Simulation summary

At the DFT (r2SCAN) level, LuCd3 in Cmcm shows a unscreened plasma energy of free electrons of 5.08 eV, a least unscreened plasma energy over polarisations of 4.23 eV, a lowest plasmon of 10.50 eV, a plasmonic quality −ε1/ε2 at 633 nm of 0.46, a sunlight absorbed by an opaque piece of 35 % and a daylight through a 10 nm film of 26 %.

According to hybrid DFT (HSE06), Cu$_{3}$POSe$_{3}$ in Cm has a calculated least direct gap of 1.74 eV, a density of 5.09 g/cm³ and an energy above competing phases of 95 meV/atom.

In experiments on CaAl2O4 (P21/c), the volume is 12.76 Å³/atom (diffraction). According to DFT (PBEsol), CaAl2O4 in Cmcm has a volume of 9.5 Å³ per atom.

According to r2SCAN+rVV10, InGaI2 in R-3m has an electron density of states mass of 0.58 m_e, an effective density of conduction states at 300 K of 1.1e+19 per cm³, a distance to the next conduction band of 1.05 eV, a hole mass of 0.26 m_e, a hole density of states mass of 0.32 m_e and an effective density of valence states at 300 K of 4.5e+18 per cm³.

According to WC, ordered CuAl$_{0.5}$Ga$_{0.5}$S$_{2}$ in I$\bar{4}$ has a volume of 18.5 Å³ per atom.

According to MACE-MPA-0 (machine-learned potential), VHg in R-3m (remark: not the ground state; without LO-TO splitting) has a top optical phonon of 156 cm⁻¹.

According to r2SCAN+DMFT at 600 K, paramagnetic, MgNiSnO$_{4}$ in P4$_{1}$22 (double counting: following, bands: r2scan, kelvin: 600) has a paramagnet's gap by DMFT of 3.6 eV, a paramagnet's largest lasting local moment along one axis by DMFT of 1.88 μB and a largest instantaneous local moment along one axis by DMFT of 1.91 μB.

At the DFT (r2SCAN) level, Sr$_{2}$Ni$_{7}$ in R$\bar{3}$m shows a resistivity times mean free path along worst axis of 25.3 ×10⁻¹⁶ Ω m² and a spin polarisation of current of 17 %.

At the r2SCAN+U level, Fr$_{2}$NiMnF$_{6}$ in R3m shows a Curie Weiss temperature of -56 K, a magnon bandwidth of 21 meV, a spin wave stiffness of 80 meV Å² and an exchange stiffness of 0.37 pJ/m.

At the rev-vdW-DF2 level, Sc$_{2}$S$_{2}$Se in R$\bar{3}$m shows a hole mass (harmonic mean over directions) of 0.379 m_e, a shear modulus (Hill average) of 21.73 GPa, a Young's modulus (Hill average) of 54.62 GPa, an elastic constant C11 of 111.6 GPa and an elastic constant C12 of 29.15 GPa.

According to r2SCAN+rVV10, C$_{2}$H$_{5}$IN$_{6}$PbS in P2$_{1}$/c has a mean Bader charge (Pb) of 1.23 e, a mean Bader charge (C) of 1.20 e, a mean Bader charge (N) of -0.83 e, a mean Bader charge (H) of 0.43 e, a mean Bader charge (S) of -0.16 e and a mean Bader charge (I) of -0.64 e.

At the r2SCAN + spin-orbit coupling level, YIrGe$_{2}$ in Immm (remark: The undoped crystal's own electrons and holes change the coefficient by 10 μV/K or more up to 10²¹ per cm³ at 300 K, up to 10²¹ at 600 K and up to 10²¹ at 900 K, and the second set's often at heavier doping and lower temperature too. Those values, of which some even have their sign reversed, hang on the overlap, and on giving electrons and holes the same relaxation time. HSE06 gives these bands no gap) shows a undoped Seebeck coefficient (a, 300 K) of -1 μV/K, a undoped Seebeck coefficient (a, 600 K) of -2 μV/K, a undoped Seebeck coefficient (a, 900 K) of -2 μV/K, a undoped Seebeck coefficient (b, 300 K) of -12 μV/K, a undoped Seebeck coefficient (b, 600 K) of -34 μV/K and a undoped Seebeck coefficient (b, 900 K) of -42 μV/K.

According to hybrid DFT (HSE06), Cs$_{3}$TlIn$_{2}$Br$_{6}$ in C2/m has a calculated band gap of 3.27 eV.

According to r2SCAN+rVV10, Ag$_{3}$NbTe$_{2}$S$_{2}$ in Cmm2 has an energy above hull of 137 meV/atom, a cohesive energy of 3.82 eV/atom, a density of 5.26 g/cm³ and a formation energy with spin-orbit coupling of -0.388 eV/atom.

According to DFT (r2SCAN), iron diboride in Pnma has a mean longitudinal polar phonon of 77 meV.

According to r2SCAN+rVV10 shifted to the HSE06 gap, AgTeBr in P2$_{1}$/m has a calculated onset above band gap of 0.73 eV, an onset of direct absorption at 10 per μm of 2.15 eV, a direct absorption at 589 nm of 8.5 per μm and an efficiency of an ideal solar cell 0.5 μm thick by direct absorption of 14.8 %.

According to DFT (r2SCAN), NaEuP$_{3}$O$_{9}$ in P$\bar{1}$ has a mean Bader basin volume (Na) of 8.5 Å³, a mean Bader basin volume (Eu) of 18.2 Å³, a mean Bader basin volume (P) of 2.9 Å³ and a mean Bader basin volume (O) of 16.5 Å³.

At the hybrid DFT (HSE06) level, C$_{10}$H$_{20}$O$_{4}$ in P$\bar{1}$ shows a calculated band gap of 7.01 eV.

Measurements on unstrained C24H56BiI9N4 (P-1) find an optical gap of 1.58 eV (absorption onset). According to HISS, C$_{24}$H$_{56}$BiI$_{9}$N$_{4}$ in P$\bar{1}$ (+1.5% uniaxial strain along [010]) has a calculated band gap of 3.17 eV.

According to r2SCAN+U, LaMnFeO$_{5}$ in Pbam has a nearest neighbours (Mn–O) of 1.91 Å, a nearest neighbours (Fe–O) of 1.93 Å and a nearest neighbours (La–O) of 2.43 Å.

According to DFT (PBEsol), Au$_{2}$CuSn in Fm$\bar{3}$m (at 6 GPa) has a density of states within about 0.2 eV of the Fermi level of 0.259 states/eV per atom and a mean Fermi velocity of 9.720 10⁵ m/s.

According to HSE06 + spin-orbit coupling, conduction-band electrons in La$_{3}$AlS$_{6}$ in Cmc2$_{1}$ has a Seebeck coefficient at 600 K (doping 1e+18 per cm³) of -610 μV/K, a Seebeck coefficient at 600 K (doping 1e+19 per cm³) of -412 μV/K, a Seebeck coefficient at 600 K (doping 1e+20 per cm³) of -221 μV/K and a Seebeck coefficient at 600 K (doping 1e+21 per cm³) of -67 μV/K.

At the r2SCAN+U+rVV10 level, RbIn$_{2}$TiBr$_{6}$ in P$\bar{1}$ shows a nearest neighbours (Ti–Br) of 2.55 Å, a nearest neighbours (In–Br) of 3.07 Å and a nearest neighbours (Rb–Br) of 3.33 Å.

At the DFT (r2SCAN) level, Ti$_{2}$Nb$_{2}$Co in I4/mmm shows a reflectance (450 nm) of 57 %, a reflectance (550 nm) of 60 %, a reflectance (633 nm) of 65 % and a reflectance (650 nm) of 66 %.